Calculated properties

According to HSE06 + spin-orbit coupling, holes in the valence band of Na2Sb2(C2O4)F6 [C2/c] has a thermopower S with 1e+18 carriers/cm³ at 300 K of 666 μV K⁻¹, a thermopower S with 1e+19 carriers/cm³ at 300 K of 468 μV K⁻¹, a thermopower S with 1e+20 carriers/cm³ at 300 K of 270 μV K⁻¹ and a thermopower S with 1e+21 carriers/cm³ at 300 K of 88 μV K⁻¹. According to r2SCAN meta-GGA, K2NpHfS4 [P2/m] has a maximum sphere-projected spin moment of 3.62 μ_B. At the r2SCAN meta-GGA level, LaY7O12 [C2/c] shows a bulk/shear modulus ratio of 2.34, a longitudinal acoustic velocity of 6.65 km s⁻¹, a transverse acoustic velocity of 3.47 km s⁻¹, a Debye-averaged speed of sound of 3.89 km s⁻¹, a TD of 466 K and a κL,min of 1.2 W/(m K). According to r2SCAN meta-GGA, the (10-11) surface of LaC8 [P6/mmm] (6.3 Å film) has a γ_surf of 1.4 J/m². At the r2SCAN meta-GGA level, TaIrPd [Cmcm] shows an ε1 at 633 nm of 9.2 and an absorptive part ε2 of the complex permittivity for 633 nm light of 28. According to PET-MAD-S 1.6 (machine-learned potential), NaLiAgSb [F-43m] has a longitudinal wave velocity of the polycrystalline aggregate of 3.618 km s⁻¹, a polycrystalline transverse sound velocity of 2.064 km s⁻¹ and a Debye temperature derived from elastic moduli of 251.3 K. According to r2SCAN+rVV10, CdZnSeS [R3m] has a computed minimum direct energy gap of 1.08 eV. Experiment gives Cd0.5Zn0.5S0.5Se0.5 (wurtzite, P63mc) a band gap of 2.43 eV (film, 300 K, optical transmission). At the r2SCAN+rVV10 level, In(001)/BaZrO3(100) shows a closest atomic contact across the interface of 2.29 angstrom and an interface dipole potential step ΔV of 2.82 eV. At the r2SCAN+rVV10 level, Cu2AuTaTe4 [Pma2] shows an average volume per atom of 27 A^3/atom. According to r2SCAN+rVV10 with HSE06 band edges, TiSi2(021) (Cmcm)/rhombohedral LaAlO3(11-20) (remark: this method failed a lab check: a barrier's change between two metals on one substrate) has a ΦBn of 1.13 eV and a ΦBp of 4.11 eV. At the HSE06 + spin-orbit coupling level, electrons in Na5NpO6 [C2/m] (remark: The electrons are so heavy that they may hop rather than move in bands, which the calculation assumes) shows a thermopower S with 1e+18 carriers/cm³ at 300 K of -815 μV K⁻¹ and a thermopower S with 1e+19 carriers/cm³ at 300 K of -617 μV K⁻¹. At the r2SCAN meta-GGA level, Ba3GaN3 [P63/m] shows a hole eff. mass (ab plane) of 13 mₑ and a m*h,∥c of 0.46 mₑ. According to r2SCAN meta-GGA, FrCmO2 [P63/mmc] has an abs(ms) on Cm (SOC) of 6.26 μ_B. At the r2SCAN meta-GGA level, Ba3AcIr2O9 [P63/mmc] shows an average volume per atom of 16 A^3/atom. At the r2SCAN+U level, PbMn(PO4)2 [C2/m] shows an E_f of -2.2 eV/atom. At the r2SCAN meta-GGA level, orthorhombic aluminum molybdate shows a B of 49.6 GPa. According to r2SCAN+U, K2FeP2O7 [P-421m] has a dν/dP of the highest-wavenumber mode of 5.0 cm-1/GPa, a −d ln ω_max/d ln V of 0.20, a lowest mode gamma of vibrations at 50 cm-1 or higher of -0.4 and a bulk modulus of 48 GPa. At the r2SCAN meta-GGA level, Pr2SiO4(CN2) [P-1] shows a phonon cut-off frequency ν_max of 2130 1/cm, a highest long-wavelength LO phonon frequency ωLO of 2130 1/cm, an average phonon frequency ⟨ω⟩ of 473 1/cm, a Debye temp. (from avg. phonon frequency) of 907 K, a largest phonon DOS gap of 716 1/cm and a phonon zero-point energy EZP of 88.0 meV/atom. At the HSE06 + spin-orbit coupling level, negative charge carriers (e⁻) in zinc-blende indium arsenide shows a thermopower S with 1e+18 carriers/cm³ at 600 K of -158 μV K⁻¹ and a thermopower S with 1e+19 carriers/cm³ at 600 K of -63 μV K⁻¹. At the r2SCAN+rVV10 level, PdSiTe4 [Cmc21] shows an interband ε2 at 0.5 eV of 23, an interband ε2 at 0.75 eV of 31, an interband ε2 at 1 eV of 30, an interband ε2 at 1.25 eV of 31, an interband ε2 at 1.5 eV of 26 and an interband ε2 at 2 eV of 28. At the r2SCAN meta-GGA level, Cu [Fm-3m] shows a cell parameter a of 3.581 angstrom, a density ρ of 9.195 g/cm3, a ⟨dNN⟩ of 2.532 angstrom, a minimum first-shell distance around Cu of 2.532 angstrom and a maximum first-shell bond length around copper of 2.532 angstrom. As measured, it has a = 3.6 Å (fcc, 298 K) and a density of 8960 kg/m³ (at STP). At the r2SCAN with HSE06 band edges level, Se-site F (FSe) in AgZn2GaSe4 [I-42m] shows a charge-state transition level (-1/+1) referenced to the VBM of 1.40 eV and a charge-state transition level (-1/+1) under the CBM of 0.43 eV. According to r2SCAN meta-GGA, Na3ScSi2O7 [Pnma] has a me* of 0.59 mₑ. According to r2SCAN+rVV10, RbKHgCl4 [P21/m] has a 4p orbital population per Rb atom (occupied states) of 6.0, an occupied Rb 4p band center relative to the valence band maximum of -8.82 eV, a 3p orbital population per K atom (occupied states) of 6.0, an occupied K 3p band center relative to the valence band maximum of -11.56 eV, a 5d orbital population per Hg atom (occupied states) of 10 and an occupied Hg 5d band center relative to the valence band maximum of -5.28 eV.